* Ge2H6O2S (Cmcm), -2.25% [010] uniaxial strain: PET-OMat-S+D3(BJ) (machine-learned potential) atomic volume 13.7 Å³ per atom
* In3Al2N4As (R3m), -2% biaxial strain in the (10-10) plane: PBEsol atomic volume 15.2 Å³ per atom
* CaAlF6 (Fm-3m): LDA atomic volume 15.6 Å³ per atom
* cubic SrCl2: LDA atomic volume 26.1 Å³ per atom; vs experiment: volume 28.23 Å³/atom (diffraction)
* zirconium tantalum carbide (ZrTa5C6) (C2/m): r2SCAN atomic volume 11.4 Å³ per atom
* La2MoTe3O12 (Pnma): r2SCAN atomic volume 16.4 Å³ per atom; vs experiment: volume 16.18 Å³/atom (293 K, diffraction)
* B1 YN: r2SCAN atomic volume 14.7 Å³ per atom; vs experiment: volume 14.50 Å³/atom (diffraction)
* LiH4WNS4 (I-4): r2SCAN+D3(BJ) atomic volume 16.8 Å³ per atom
* praseodymium gadolinium aluminum oxide (Pr3GdAl4O12) (R32): r2SCAN atomic volume 10.6 Å³ per atom
* Hf5MnFe4 (P4/mmm): PET-OMat-S (machine-learned potential) atomic volume 15.4 Å³ per atom
* strontium aluminum nitride (Sr7Al3N2) (Cmmm): r2SCAN atomic volume 29.2 Å³ per atom
* lithium copper indium telluride (LiCuIn2Te4) (I-4): r2SCAN+rVV10 atomic volume 31.1 Å³ per atom
* beryllium phosphide (Be3P2) (P4_2/nmc): r2SCAN atomic volume 13.2 Å³ per atom
* Ti2Sn intermetallic (Cmcm): r2SCAN+D3(BJ) atomic volume 17.9 Å³ per atom; vs experiment: Ti2Sn (P63/mmc): volume 17.81 Å³/atom (diffraction)
* NbSi3C2Ge2 (P-4m2): OFR2 atomic volume 14.6 Å³ per atom
* BaZnTe2O7 (Ama2): PBEsol atomic volume 14.1 Å³ per atom; vs experiment: volume 14.12 Å³/atom (296 K, diffraction)
* calcium mercury oxide (CaHgO2) (R-3m): PET-OMAD-S (machine-learned potential) atomic volume 17.0 Å³ per atom
* InGa7Se6S2 (P3m1): rVV10 atomic volume 25.4 Å³ per atom
* Fe2Ga2AlN5 (I-4m2): r2SCAN atomic volume 11.1 Å³ per atom
* In4NPAs2 (R3m), -1% [1-100] uniaxial strain: HSE06 atomic volume 24.2 Å³ per atom
* Pd2AuCu3 intermetallic (P4/mmm): PBEsol atomic volume 13.4 Å³ per atom
* Be4FePb (F-43m): AM05 atomic volume 10.6 Å³ per atom
* La4Cu3Ag intermetallic (Pmm2): r2SCAN atomic volume 25.9 Å³ per atom
* Cu2Se (P43212): PBEsol atomic volume 15.8 Å³ per atom; vs experiment: Cu2Se (F-43m): volume 16.60 Å³/atom (diffraction)
* lithium copper fluoride (LiCuF2) (R-3m): r2SCAN atomic volume 10.3 Å³ per atom
* strontium calcium zirconium nitride (SrCa2Zr3N6) (C2/m): r2SCAN atomic volume 13.7 Å³ per atom
* zinc manganese oxide (ZnMn11O16) (C222): r2SCAN+U atomic volume 11.2 Å³ per atom
* LiBa2AgP2 (P-6m2): PET-OMAD-S+D3(BJ) (machine-learned potential) atomic volume 23.7 Å³ per atom
* Li(H2SeO3)(HSeO3) (Pc): LAK atomic volume 11.0 Å³ per atom; vs experiment: volume 10.82 Å³/atom (diffraction)
* α-Co2SiO4: r2SCAN+U atomic volume 10.6 Å³ per atom; vs experiment: volume 10.51 Å³/atom (55 K, diffraction)
* ZrHf2W intermetallic (P4/mmm): PET-OMat-S (machine-learned potential) atomic volume 20.9 Å³ per atom
* Sr12Pd6Bi intermetallic (Im-3): r2SCAN atomic volume 34.6 Å³ per atom